With DFT-r2SCAN, we obtain for Sr2Au3In6 (space group P-62m) a volume of 26.0 Å³ per atom. With DFT-r2SCAN, we obtain for SrGaGeH (space group P3m1) a volume of 19.2 Å³ per atom. Calculations on ZrSi3O8 (space group Cmmm) with rigid-ion Morse (force field) yield a volume of 9.4 Å³ per atom. With HSE12s, we obtain for HfTl2Ga (space group Fmmm) a volume of 21.6 Å³ per atom. Calculations on zinc molybdate (space group C2/m) with DFT-r2SCAN yield a volume of 13.4 Å³ per atom. In the lab, ZnMoO4 (P-1) shows a volume of 14.27 Å³/atom (diffraction). Calculations on copper antimony ditelluride (space group Amm2) with DFT (LDA) yield a volume of 24.4 Å³ per atom. Calculations on YCO (space group C2/m) with SevenNet-l3i5 (machine-learned potential) yield a volume of 14.3 Å³ per atom. Calculations on NbIn (space group I4/mmm) with DFT-r2SCAN yield a volume of 21.3 Å³ per atom. Calculations on Zr4SnTe5 (space group C2/m) with r2SCAN+rVV10 yield a volume of 28.8 Å³ per atom. With DFT-r2SCAN, we obtain for Zr5N4 (space group C2/m) a volume of 13.5 Å³ per atom. With r2SCAN+rVV10, we obtain for Rb2LaYS4 (space group P2/m) a volume of 28.7 Å³ per atom. With DFT-r2SCAN, we obtain for Hf3NiBe2Al3 (space group P-62m) a volume of 15.1 Å³ per atom. Calculations on NbW4 (space group C2/m) with DFT-r2SCAN yield a volume of 16.2 Å³ per atom. With DFT-r2SCAN, we obtain for V4W (space group R-3m) a volume of 13.8 Å³ per atom. With rev-vdW-DF2, we obtain for SnPbO2 (space group Pmn2_1) (2 + 2 superlattice) a volume of 19.1 Å³ per atom. Calculations on BaLa2Nb2O9 (space group I4/mmm) (-1% uniaxial strain along [100]) with PET-MAD-S 1.6+D3(BJ) (machine-learned potential) yield a volume of 13.9 Å³ per atom. With PET-MAD-S 1.6 (machine-learned potential), we obtain for CsMgBeCl5 (space group P1) a volume of 28.6 Å³ per atom. Calculations on YSc2Al9 (space group P6_3/mmc) with DFT-r2SCAN yield a volume of 17.8 Å³ per atom. With r2SCAN+D3(BJ), we obtain for beta-AuSe (space group C2/m) (+1% uniaxial strain along [001]) a volume of 23.5 Å³ per atom. Experimentally, unstrained AuSe (C2/m) has a volume of 23.02 Å³/atom (diffraction). Calculations on BaCa2Zn (space group Cmcm) with DFT-r2SCAN yield a volume of 39.7 Å³ per atom. With DFT-PBEsol, we obtain for Ba2Bi2O7 (space group Imma) a volume of 16.3 Å³ per atom. Calculations on Rb2PdAsP (space group P2_1/m) (+2.4% biaxial strain in the (001) plane) with DFT-PBEsol yield a volume of 29.5 Å³ per atom. Calculations on CsRbBr2Cl4 (space group P-3m1) (3 + 3 superlattice) with DFT-HSE06 yield a volume of 33.8 Å³ per atom. Calculations on TlNiInI6 (space group P-1) with r2SCAN+U yield a volume of 46.4 Å³ per atom. Calculations on KLiPuSe3 (space group Cmcm) with r2SCAN+rVV10 yield a volume of 26.6 Å³ per atom. Calculations on NaEuP2S6 (space group P-1) with DFT-r2SCAN yield a volume of 23.7 Å³ per atom. With r2SCAN+U, we obtain for m = 4 monophosphate tungsten bronze W2O4(PO4) a volume of 13.9 Å³ per atom. When W2O4(PO4) (P212121) is measured, the volume is 13.69 Å³/atom (diffraction). With DFT-r2SCAN, we obtain for ZrMn6Ga2Sn4 (space group P6/mmm) a volume of 17.9 Å³ per atom. Calculations on Ni6RhPt3 (space group P2_1/m) with DFT-r2SCAN yield a volume of 12.5 Å³ per atom. With DFT-r2SCAN, we obtain for YFeAl (space group Amm2) a volume of 18.6 Å³ per atom. Calculations on scandium disilicide (space group Cmcm) with DFT-HSE06 yield a volume of 16.6 Å³ per atom. Measurements on ScSi2 (P6/mmm) find a volume of 14.97 Å³/atom (diffraction). Calculations on Sr8Fe3N8 (space group C2/m) with DFT-r2SCAN yield a volume of 18.8 Å³ per atom. As measured, it has a volume of 18.96 Å³/atom (295 K, diffraction).